Simulation summary

crystal	symmetry	functional	compression modulus [GPa]	experiment
alpha-CdP₂	-	r²SCAN+rVV10	65	-
SrLaAg2Bi2	P-3m1	DFT (PBEsol)	48	-
GaPtV	F4̄3m, No. 216	DFT (PBEsol)	176	-
olivine-type GeNaO₄Tm	-	r2SCAN meta-GGA	103	-
Al₂CoIr₂MnZr₂	P4̄m2, No. 115	r2SCAN meta-GGA	169	-
Sc2Ir3ZnSi4	P-4m2	r2SCAN meta-GGA	170	-
B₆Ca	Pm3̄m, No. 221	B3LYP	152	bulk modulus 170 GPa (powder, synchrotron XRD in a diamond anvil cell at room temperature)
C₂Re₃Tc	P6̄m2, No. 187	r2SCAN meta-GGA	405	-
cubic double perovskite Ba₂MgO₆W	-	r2SCAN meta-GGA	136	bulk modulus 137 GPa (powder, high-pressure equation of state)
CoRuSb₄	P2/m, No. 10	r2SCAN meta-GGA	114	-
BaAgBiSe3	P21/m	r²SCAN+rVV10	42	-
spinel Fe₂MnO₄	-	r²SCAN+U+rVV10	176	bulk modulus 185 GPa (spinel)